DFT results

Formula & Space group & System & Functional & Remark & Result & measured \\
\hline
HfZn7 & Fm-3m, No. 225 & - & PET-OMat-S (machine-learned potential) & - & volume 16.4 Å³ per atom & - \\
Lu4C3 & I-43d, No. 220 & - & r²SCAN+rVV10 & - & volume 15.6 Å³ per atom & - \\
Nb3Si2 & P4/mbm & at 5 GPa & r2SCAN meta-GGA & - & change in volume -2.321 % & - \\
Ru5Ga4Ge & P4/mmm, No. 123 & - & r2SCAN meta-GGA & - & reflectance (450 nm) 46 %; reflectance (550 nm) 36 %; reflectance (633 nm) 28 %; reflectance (650 nm) 30 % & - \\
Lu2Ir5B4 & Fmmm, No. 69 & - & HSEsol+SOC & - & volume 13.2 Å³ per atom & - \\
Na2Mn2VTe6 & C2/m, No. 12 & - & r²SCAN+rVV10 & - & site moments (Mn) 3.89 μB; site moments (V) 2.16 μB & - \\
3R-tungsten disulphide & - & under an applied pressure of 3 GPa & r²SCAN+D3(BJ) & - & volume 17.0 Å³ per atom & WS2 (R3m) at ambient pressure: volume 17.74 Å³/atom (diffraction) \\
Ta2AuAl & Pmmm & - & r2SCAN meta-GGA & - & mean Bader charge (Ta) 0.42 e; mean Bader charge (Au) -1.60 e; mean Bader charge (Al) 0.77 e & - \\
Ti3Co2Si4 & C2/m, No. 12 & - & r2SCAN meta-GGA & - & volume 13.5 Å³ per atom & - \\
NaNb2O4(AsO4) & P2_1/c, No. 14 & - & r2SCAN meta-GGA & - & Debye mean of the sound speeds 3.33 km/s; highest sound speed in any direction 6.40 km/s; lowest sound speed in any direction 2.36 km/s; acoustic impedance of a polycrystal 23.5 MRayl; least lattice thermal conductivity at 300 K by Cahill's model 1.02 W/(m K) & - \\
NbPd4Cu & C2/m, No. 12 & - & r2SCAN meta-GGA & - & plasma frequency 3.75 eV; rms Fermi velocity 4.08 ×10⁵ m/s; resistivity times mean free path 15.1 ×10⁻¹⁶ Ω m²; lowest plasma frequency 3.39 eV; highest plasma frequency 3.96 eV; resistivity times mean free path along best axis 13.0 ×10⁻¹⁶ Ω m² & - \\
Cs2Ca2H2Cl3F & Fmmm, No. 69 & - & DD-r²SCANH & - & calculated band gap 6.47 eV & - \\
Rb2Sr2NpS6 & C2/m, No. 12 & - & r²SCAN+rVV10 shifted to the HSE06 gap & - & calculated onset above band gap 0.15 eV; onset of direct absorption at 10 per μm 2.07 eV; direct absorption at 589 nm 13 per μm; efficiency of an ideal solar cell 0.5 μm thick by direct absorption 23.5 % & - \\
Hf2Te3 (2-1-13) & R-3, No. 148 & - & r²SCAN+rVV10 & - & surface energy 0.69 J/m² & - \\
Sc2IrCuGa4 & Amm2 & - & r2SCAN meta-GGA & - & states at Fermi level with spin-orbit coupling 0.35 per eV per atom & - \\
glassy La20Al20O60 (at.%) & - & Ti_{i}, site-to-site average & HSE06 hybrid DFT & this method missed its lab check; a learned potential made the glass & vertical level above valence band (charge +1 to +2) 2.81 eV; vertical level below conduction band (charge +1 to +2) 2.47 eV; vertical level above valence band (charge 0 to +1) 3.65 eV; vertical level below conduction band (charge 0 to +1) 1.64 eV & - \\
CaY2S4 & Pnma, No. 62 & V_{Y}, 4c site at fractional coordinates (0.39, 0.25, 0.92), growth optimized for forming this defect & r²SCAN with HSE06 band edges & further charges may be stable & formation energy with Fermi level in mid gap 2.58 eV & - \\
stannite CZGSe & I-42m, No. 121 & Mg_{Cu} & r²SCAN with HSE06 band edges & - & transition level above valence band (+1/0) 0.80 eV; transition level below conduction band (+1/0) 0.01 eV & - \\
ZrWMo14 & Cmmm, No. 65 & - & r2SCAN meta-GGA & - & formation energy -0.01 eV per atom & - \\
La2SnS5 & Pbam & at 300 K & r2SCAN meta-GGA & - & lattice thermal conductivity 2.2 W/(m K); isotopically pure lattice thermal conductivity 2.2 W/(m K); lattice thermal conductivity in 100 nm grains 1.8 W/(m K); lattice thermal diffusivity 1.3 mm²/s; isochoric heat capacity 1.69 MJ/(m³ K); heat capacity weighted anharmonic linewidth percent of frequency 2.4 & - \\
CsCeTeCl2 & Cmcm, No. 63 & - & r²SCAN+rVV10 & - & mean electron effective mass 0.60 electron masses & - \\
VCrPt2 & Cmmm, No. 65 & - & r2SCAN meta-GGA & - & resistivity times mean free path along worst axis 14.0 ×10⁻¹⁶ Ω m² & - \\
Sr2Ni4SnAs3 & P-4m2, No. 115 & - & r2SCAN meta-GGA & - & states at the Fermi level 0.58 per eV per atom & - \\
InGa3P2As2 (010) & Cm, No. 8 & 4.0 Å slab & r2SCAN meta-GGA & - & mean distance to the nearest neighbour 2.349 Å; distance between the film's outermost nuclei 2.737 Å; shortest distance between two atoms 2.283 Å & - \\
WCo2B4 & Immm & - & HSE06 hybrid DFT & - & density of states within about 0.2 eV of the Fermi level 0.162 states/eV per atom & - \\
thallium trichloride (TlCl3) & C2/m, No. 12 & - & r²SCAN+rVV10 & - & density 4.66 g/cm³; energy above competing phases -95 meV/atom; cohesive energy 2.51 eV/atom & density 4.7 g/cm³ (298 K), cohesive energy 209 kcal/mol (298 K) \\
Si3Ge(112) [diamond structure (110)]/gadolinium oxide (110) heterojunction & - & - & r²SCAN+rVV10 with HSE06 band edges & 4f levels left out & valence offset (film less substrate) 3.91 eV; conduction offset (film less substrate) -0.66 eV & - \\
cobalt phosphoselenide (CoPSe) & Pbca, No. 61 & - & r2SCAN meta-GGA & - & volume 14.7 Å³ per atom & - \\
Fm-3m MgSe(100) on Fd-3m Si(111), fit 3 & - & - & r²SCAN+rVV10 with HSE06 band edges & - & valence offset (film less substrate) -2.11 eV; conduction offset (film less substrate) -0.686 eV & - \\
MnIr3 & I4/mmm, No. 139 & - & r2SCAN meta-GGA & - & bulk modulus 289 GPa & - \\
YAlS3 & Pnma, No. 62 & - & HSE06 hybrid DFT & - & calculated least direct gap 3.46 eV; calculated band gap with spin-orbit coupling 3.17 eV & - \\
lithium indium sulfide (LiInS2) & Pna2_1, No. 33 & - & BLYP & - & volume 24.6 Å³ per atom & volume 22.43 Å³/atom (diffraction) \\